Computed values

With r²SCAN, we obtain for Ta5Nb (Cmmm) a nearest neighbours (Ta–Nb) of 2.85 Å and a nearest neighbours (Ta–Ta) of 2.85 Å.
Calculations on C2STi4 (Cmcm) with r²SCAN yield a plasma frequency of 2.68 eV, a rms Fermi velocity of 2.45 ×10⁵ m/s, a resistivity times mean free path of 17.9 ×10⁻¹⁶ Ω m², a lowest plasma frequency of 2.18 eV, a highest plasma frequency of 3.36 eV and a resistivity times mean free path along best axis of 12.0 ×10⁻¹⁶ Ω m².
With r²SCAN+rVV10, we obtain for monoclinic TaSe3(10-2)/orthorhombic Ag2GeS3(100) (remark: this method failed a lab check: work of separation) a work of separation of 0.14 J/m².
Calculations on substitutional molybdenum on the vanadium site in Cu6NbTe8V (P-42m) with r²SCAN+rVV10 with HSE06 band edges (remark: further charges may be stable) yield a unpaired electrons (charge +1) of 0.00 and a unpaired electrons (charge 0) of 1.
Calculations on Al2Se2Te2Zn (P1) with r²SCAN and r²SCAN+rVV10 (remark: signs depend on the cell's orientation) yield an electrons' part of the Pockels coefficient (r52) of -2.39 pm/V, an electrons' part of the Pockels coefficient (r41) of -2.35 pm/V, an electrons' part of the Pockels coefficient (r63) of -2.43 pm/V, an electrons' part of the Pockels coefficient (r22) of -0.44 pm/V, an electrons' part of the Pockels coefficient (r43) of -0.42 pm/V and an electrons' part of the Pockels coefficient (r53) of -0.26 pm/V.
With r²SCAN, we obtain for Pd14AgZn (Amm2) a magnetisation of 0.20 T and a spin polarisation at Fermi level of -58 %.
With HSE, we obtain for the (010) surface of MgSiAsP (Cc) (ending in As over Mg, from the bulk band edges) a surface electron affinity of 3.79 eV.
With r²SCAN+rVV10, we obtain for Rb2Se4TaTl (I-42m) an energy above hull of 22 meV/atom, a cohesive energy of 4.00 eV/atom, a density of 5.46 g/cm³ and a formation energy with spin-orbit coupling of -1.088 eV/atom.
With r²SCAN+U+rVV10, we obtain for Cl2MnO2Pb2 (C2/m) an energy above hull of 0.0 meV/atom, a density of 6.64 g/cm³ and a formation energy with spin-orbit coupling of -1.505 eV/atom.
With r²SCAN, we obtain for RhNiAgIn3 (Amm2) (+1% biaxial strain in the (001) plane) a longest distance from Ni to its first shell of neighbours of 2.840 Å and a strain normal to the (001) plane of -0.979 %.
Calculations on hole transport in Au2CuInO6 (C2/c) with HSE06 with spin–orbit coupling yield a Seebeck coefficient at 300 K (doping 1e+18 per cm³) of 734 μV/K, a Seebeck coefficient at 300 K (doping 1e+19 per cm³) of 536 μV/K, a Seebeck coefficient at 300 K (doping 1e+20 per cm³) of 338 μV/K and a Seebeck coefficient at 300 K (doping 1e+21 per cm³) of 146 μV/K.
With r²SCAN+rVV10 with HSE06 band edges, we obtain for a selenium vacancy defect in Ba3Bi2Se6 (C2/m) (site 4i at 0.19 0 0.25, in the growth that favours it most) (remark: further charges may be stable) a formation energy with Fermi level in mid gap of -0.42 eV.
With r²SCAN+U+rVV10, we obtain for Br6LiMnTl2 (P21/c) an energy above hull of 64 meV/atom, a density of 5.63 g/cm³ and a formation energy with spin-orbit coupling of -1.040 eV/atom.
With r²SCAN, we obtain for Mg2Ni9Pr (R-3m) a resistivity times mean free path along worst axis of 17.7 ×10⁻¹⁶ Ω m² and a spin polarisation of current of 19 %.
With r²SCAN, we obtain for S3TlYZn (Cmcm) a mean Bader charge (Tl) of 0.69 e, a mean Bader charge (Y) of 2.03 e, a mean Bader charge (Zn) of 0.85 e and a mean Bader charge (S) of -1.19 e.
Calculations on olivine-type Mn2SiS4 (Pnma) with r²SCAN yield a volume of 19.7 Å³ per atom. In the lab, Mn2SiS4 (Pnma) shows a volume of 20.00 Å³/atom (diffraction).